We ran HSE06 on Cu₃NaTe₂ (R3̄m) and found that its computed bandgap energy is 1.04 eV.

When cubic Na3SbSe4 (I-43m) (+1.5% biaxial strain in the (001) plane) is calculated with HSE06@PBE, the computed bandgap energy is 2.00 eV.

We ran PBE on CMgN₂ (R3̄m) (+2.4% biaxial strain in the (0001) plane) and found that its computed bandgap energy is 3.76 eV.

We ran PBE0@PBE on ordered YGa₀.₅Al₀.₅N₂ (P3m1) and found that its computed bandgap energy is 3.21 eV.

We ran r2SCAN on O₆PbTa₂ (Amm2) and found that its computed bandgap energy is 2.84 eV.

We ran HSE06 on TaOF3 (R3m) and found that its computed bandgap energy is 6.71 eV.

We ran r2SCAN on AgGaPt₂ (I4/mcm) and found that its computed bandgap energy is 0.00 eV.

We ran WC on CaF2 (Fm-3m) and found that its computed bandgap energy is 7.38 eV. Experiment gives it a band gap of 12.6 eV.

When CSiTiW (Pmm2) is calculated with PBEsol, the computed bandgap energy is 0.00 eV.

We ran PBE on Ag₂O₃ (Fdd2) (no spin) and found that its computed bandgap energy is 0.39 eV.

We ran HSE06 on zinc-blende LiI (F-43m) and found that its computed bandgap energy is 5.50 eV. Measurements on LiI (NaCl structure, Fm-3m) find a band gap of 6.1 eV.

When CsK₂Sb (Fm3̄m) (at 3 GPa) is calculated with GLLB-SC, the computed bandgap energy is 3.33 eV. Experimentally, CsK2Sb (cubic, Fm-3m) has a band gap of 1.0 eV (p-type photocathode).

When monoclinic N₃Na is calculated with HSE06@PBE, the computed bandgap energy is 5.21 eV.

When Al2AsSb (P-4m2) (-1% biaxial strain in the (001) plane) is calculated with revPBE, the computed bandgap energy is 0.80 eV.

When Al (Fm3̄m) (at 9 GPa) is calculated with PBE, the computed bandgap energy is 0.00 eV. As measured, Al (Fm-3m) at ambient pressure has a band gap of 0 eV (a metal, no gap).

We ran HSE06 on rock-salt BrRb and found that its computed bandgap energy is 5.52 eV. In experiments on it, the band gap is 7.2 eV (rock salt, mostly low-temperature values).

When Cr₂CsNS₂ (Pmm2) is calculated with PBE, the computed bandgap energy is 0.27 eV.

When tetragonal BiOBr (P4/nmm) is calculated with vdW-DF-cx, the computed bandgap energy is 2.11 eV. In experiments on it, the band gap is 2.92 eV (experimental value quoted from Springer Materials).

We ran HSE06 on Ba₂O₆SrTe (C2/m) and found that its computed bandgap energy is 5.27 eV.

When ordered Sn₀.₅Ge₀.₂₅Si₀.₂₅ (P4̄m2) (+2.4% biaxial strain in the (001) plane) is calculated with LDA, the computed bandgap energy is 0.00 eV.

We ran HSE06 on NaCuS (Pnma) and found that its computed bandgap energy is 1.74 eV.

When α-AlF3 (R-3c) is calculated with HSE06@PBE, the computed bandgap energy is 10.28 eV. Measurements on AlF3 (R-3c) find a band gap of 11.0 eV (approximate value).

When BaGeF6 (R-3m) is calculated with GW (G₀W₀@PBE), the computed bandgap energy is 10.15 eV.

We ran r2SCAN+rVV10 on C₂HfTa (110) (P4/mmm) (11.3 Å film) and found that its computed bandgap energy is 0.00 eV.

We ran HSE06 on sulvanite-type Cu₃NbS₄ and found that its computed bandgap energy is 2.63 eV.

When K₂Pb₂Te₃ (I2₁3) is calculated with HSE06, the computed bandgap energy is 1.38 eV.

We ran HSE06 on Tc2O5F4 (P-1) and found that its computed bandgap energy is 3.40 eV.

When LiO₆Pr₂Ru (P2₁/c) is calculated with r2SCAN (remark: 4f levels left out), the computed bandgap energy is 1.28 eV.

When chalcopyrite InLiTe₂ is calculated with DD-r2SCANH with spin-orbit coupling, the computed bandgap energy is 2.44 eV. In experiments on it, the band gap is 1.5 eV (tetragonal, direct).

We ran PBEsol on monoclinic AlGaO₃ (110) (C2/m) (11.6 Å film) and found that its computed bandgap energy is 1.99 eV. Measurements on AlGaO3 (alloy, R-3c) find a band gap of 6.45 eV (film, XPS energy-loss onset).

When BGaNP (P3m1) (-3% biaxial strain in the (0001) plane) is calculated with revPBE, the computed bandgap energy is 0.56 eV.

When O3-CrNaO₂ (R3̄m) is calculated with HSE06, the computed bandgap energy is 4.91 eV.